{"formula": "Laves phase CsBi2", "sg": "Fd-3m", "xc": "r²SCAN+D4", "formation energy per atom [eV atom⁻¹]": -0.34}
{"formula": "CaZnVF6", "sg": "P-31c", "xc": "r²SCAN+U", "formation energy per atom [eV atom⁻¹]": -3.26}
{"formula": "trigonal CuCsIF", "sg": "P3m1", "xc": "r²SCAN+rVV10", "EFG Vzz (F) [×10²¹ V/m²]": 6.31, "ηQ(F)": 0.00}
{"formula": "monoclinic S (sulfur)", "sg": "P2₁/c", "case": "under biaxial strain of -1.2% in the (100) plane", "xc": "r²SCAN+D3(BJ)", "mean atomic volume [Å^3/atom]": 24.0, "measured": "unstrained S (P21/c): volume = 24.30 Å³/atom (diffraction)"}
{"formula": "rhombohedral Al₉PdAg₅", "sg": "R3", "xc": "TM", "remark": "doubtful: it includes the strain energy of another functional's geometry", "E_mix (ref. Ag₂Al₃ and Pd₂Al₃, both P3̄m1) [meV atom⁻¹]": -13.50}
{"formula": "rhombohedral CuAlSe₂ (copper aluminum diselenide)", "sg": "R3m", "xc": "PBEsol0", "calculated electronic band gap [eV]": 0.81, "measured": "CuAlSe2 (chalcopyrite, I-42d): band gap = 2.67 eV (298 K)"}
{"formula": "Lu2Zr2O7", "sg": "C2/m", "case": "electrons", "xc": "r²SCAN + SOC", "thermoelectric power at room temperature and a carrier density of 1e+18 cm⁻³ [μV K⁻¹]": -405, "thermoelectric power at room temperature and a carrier density of 1e+19 cm⁻³ [μV K⁻¹]": -215, "thermoelectric power at room temperature and a carrier density of 1e+20 cm⁻³ [μV K⁻¹]": -70}
{"formula": "monoclinic Ag₃P₁₁", "sg": "Cm", "xc": "r2SCAN meta-GGA", "vibrational free energy F_vib at T = 50 K [meV atom⁻¹]": 47, "vibrational free energy F_vib at T = 100 K [meV atom⁻¹]": 44, "vibrational free energy F_vib at T = 200 K [meV atom⁻¹]": 29, "vibrational free energy F_vib at T = 298 K [meV atom⁻¹]": 5, "vibrational free energy F_vib at T = 600 K [meV atom⁻¹]": -107, "vibrational free energy F_vib at T = 1000 K [meV atom⁻¹]": -314}